1. K6VAsTe3 (P6_3mc, no. 186): r2SCANh theoretical least direct gap 1.59 eV, density 2.92 g/cm³
2. Sr2NiUO6 (P2_1/c, no. 14): r2SCAN+U density 6.92 g/cm³, energy above competing phases 23 meV/atom
3. Ba4LaSbTe4 (I4/mmm, no. 139): r2SCAN+rVV10 with independent particles and HSE06's gap electronic permittivity by independent particles 7.57, spread of the onset of absorption between polarisations 0.88 eV, limiting solar efficiency of a film 500 nm thick 22.1 %, absorption coefficient at 589 nm 9.59 per μm
4. gamma TiAl: PBEsol density of states within about 0.2 eV of the Fermi level 0.901 states/eV per atom, mean Fermi velocity 3.712 10⁵ m/s, shear modulus (Hill average) 70.82 GPa, Young's modulus (Hill average) 177.6 GPa, elastic constant C11 203.7 GPa, elastic constant C12 67.15 GPa; vs lab value: TiAl (γ, P4/mmm): shear modulus = 70.1 GPa, Young's modulus = 175 GPa
5. Na2SnO3 (C2/m, no. 12): HSE06 theoretical least direct gap 4.50 eV; vs lab value: Na2SnO3 (C2/c): band gap = 4.2 eV (powder, diffuse reflectance at room temperature)
6. ScOF (Imma, no. 74): HSE06 (remark: without LO-TO splitting) highest zone-center phonon 592 cm⁻¹
7. HfIrSn (P-62m, no. 189), compare: structure: LDA theoretical band gap in LDA 0.00 eV
8. AlSe (C2/m, no. 12), 2D form, 4 layers: r2SCAN+D4 cleavage energy 0.19 J/m²